Simulation summary

* trigonal Rb3Sr2CaCl9 (P-3m1, no. 164): r²SCAN+rVV10 valence-band separation Ev1 − Ev2 0.00 eV
* Sr3Cr2O6 (I4/mmm): r²SCAN+U mean net atomic charge of Sr from Bader analysis 1.58 e, mean net atomic charge of Cr from Bader analysis 1.75 e, mean net atomic charge of O from Bader analysis -1.38 e
* triclinic C17H13AgClN3S (P-1, no. 2): HSE calculated band gap Eg 3.7 eV
* orthorhombic CaY2HfSe6 (Pmn2_1, no. 31): r²SCAN+rVV10 density ρ 6.12 g/cc, energy relative to competing phases 82 meV atom⁻¹, cohesive energy 5.33 eV atom⁻¹
* La4NiPt2 (C2/m): r²SCAN volume-normalised absorption cross-section of a small spherical particle in water over 400–700 nm 21 μm²/μm³, volume-normalised absorption cross-section of a small spherical particle in water over 700–1350 nm 6.3 μm²/μm³
* Se63As37 glass: r²SCAN+rVV10 (remark: a learned potential made the glass) density ρ 4.37 g/cc
* orthorhombic tellurium (Te) (Pnnm, no. 58): r²SCAN+rVV10 Drude plasma energy ħΩ_p 6.67 eV, Fermi-surface rms average of vF 10.9 ×10⁵ m/s, ρλ 13.7 ×10⁻¹⁶ Ω m², plasma frequency along the direction where it is lowest 1.71 eV, ωp,max 10.43 eV, ρλ along the most favorable axis 6.68 ×10⁻¹⁶ Ω m²
* layered perovskite strontium pyroniobate (Cmc2_1, no. 36): r²SCAN cell volume per atom 14 Å3/atom; vs experiment: volume = 13.58 Å³/atom (diffraction)
* orthorhombic BaSr2Ag (Cmcm, no. 63): r²SCAN 5p-projected electron count per Ba site in the occupied bands 6.0, occupied Ba 5p band center relative to the Fermi level -14.67 eV, 4d-projected electron count per Ag site in the occupied bands 9.9, occupied Ag 4d band center relative to the Fermi level -4.99 eV
* monoclinic LiAg2GaF6 (P2_1/c, no. 14): r²SCAN mean Bader atomic volume of lithium 2.9 Å³, mean Bader atomic volume of silver 17.5 Å³, mean Bader atomic volume of gallium 6.3 Å³, mean Bader atomic volume of fluorine 12.0 Å³
* rhombohedral Li3Y3VS8 (R-3m, no. 166): r²SCAN net magnetization 0.0 μB per atom
* C12H6N4O2Zn (Pc): r²SCAN and r²SCAN+rVV10 (remark: signs depend on the cell's orientation) electro-optic tensor element r13 -0.22 pm/V, electro-optic tensor element r51 -0.16 pm/V, electro-optic tensor element r53 0.08 pm/V, electro-optic tensor element r33 -0.01 pm/V
* tetragonal Ba2Au3InAl4 (P-4m2, no. 115): r²SCAN formation energy per atom -0.6 eV atom⁻¹
* Cs2LiSrCl5 (Cmc21): HSE calculated Eg (direct) 6.36 eV, bandgap calculated with spin–orbit coupling (SOC) 6.33 eV
* tetragonal Ta41Si23 (P422, no. 89), V_Ta^×: r²SCAN net magnetic moment of the vacancy supercell relative to the pristine supercell 0.00 μB
* monoclinic Ag2CuAlF6 (C2/m, no. 12): r²SCAN Al–F nearest-neighbor distance 1.79 angstrom, Cu–F nearest-neighbor distance 1.82 angstrom, Ag–F nearest-neighbor distance 2.28 angstrom
* SrCu2Si (R-3m), (0001) surface, ending in half a plane of Sr over Cu: r²SCAN shift of the outer Sr atoms toward the vacuum, relative to the slab midplane -0.15 angstrom
* CaMgAsCl (R-3m): PET-OMAD-S+D3(BJ) (machine-learned potential) wavenumber of the lowest-lying optical phonon at the Brillouin zone centre (negative if imaginary) 82.51 cm^-1
* half-Heusler ZrRhSb: r²SCAN (remark: without LO-TO splitting) highest phonon wavenumber at q = 0 (without LO–TO splitting) 207 cm^-1
* Rb4P2S6·6H2O (P21/c), (010) surface, ending in 2 H (out of SH2) over O (out of RbO), Rb (out of RbO), S (out of SH2), Rb, H, HO, S, O, S, H, H, 2 P, H, H, S, O, S, HO, H, Rb, SH2, RbO, RbO, SH2 and Rb, from the bulk band edges: HSE valence band maximum below the vacuum level 5.8 eV
* Zr6IrSb2 (P-62m): GGA-PBEsol formation energy per atom -0.7 eV atom⁻¹
* tetragonal SrCuBi2 (I4/mmm, no. 139): r²SCAN+rVV10 reflectivity for light of wavelength 450 nm 37 %, reflectivity for light of wavelength 550 nm 31 %, reflectivity for light of wavelength 633 nm 54 %, reflectivity for light of wavelength 650 nm 57 %
* monoclinic VSe4At (C2/c, no. 15): r²SCAN+rVV10 net μ_spin (SOC) 0.25 μB per formula unit
* tetragonal La5Y4Mg (P4/mmm, no. 123): r²SCAN net magnetization 0.0 μB per atom
* hexagonal Ni2AsTe (P-6m2, no. 187): r²SCAN Drude plasma energy ħΩ_p 5.70 eV, Fermi-surface rms average of vF 5.72 ×10⁵ m/s, ρλ 9.24 ×10⁻¹⁶ Ω m², plasma frequency along the direction where it is lowest 5.63 eV, ωp,max 5.82 eV, ρλ along the most favorable axis 8.72 ×10⁻¹⁶ Ω m²
* GeAsSe(001) [Pnna] covered by SrTe(100) [Fm-3m]: r²SCAN+rVV10 ideal work of separation 0.283 J/m2, shortest film–substrate distance 3.55 angstrom, potential step due to the interface dipole -0.176 eV
* R-3m KDyS2(0001) on P21/c Ba3As14(010): r²SCAN+rVV10 with HSE06 band edges (remark: 4f levels left out) valence band lineup (KDyS2 measured from Ba3As14) 1.17 eV, conduction band lineup (KDyS2 measured from Ba3As14) 2.57 eV
* tetragonal Y3ZrAg2 (P4/mmm, no. 123): r²SCAN elastic stiffness constant C11 98.9 GPa, elastic stiffness constant C12 47.0 GPa, elastic stiffness constant C13 49.1 GPa, elastic stiffness constant C33 97.1 GPa, elastic stiffness constant C44 37.8 GPa, elastic stiffness constant C66 29.3 GPa
* tetragonal TiV3Mo4 (P4/mmm, no. 123): r²SCAN cell volume per atom 15 Å3/atom
* cubic K3TeF (Pm-3m, no. 221): r²SCAN G-modulus 16 GPa, Young's modulus E 38 GPa
* cubic Ca6ZrSe8 (Fm-3m, no. 225): r²SCAN wavenumber of the lowest-lying optical phonon at the Brillouin zone centre (negative if imaginary) 78.55 cm^-1, mean clamped-ion dielectric constant 5.350, mean long-wavelength refractive index 2.313, refractive index difference ne − no 0.000
* triclinic La2ZnMoO6 (P-1, no. 2): r²SCAN+U distance to the convex hull 27 meV atom⁻¹, density ρ 6.92 g/cc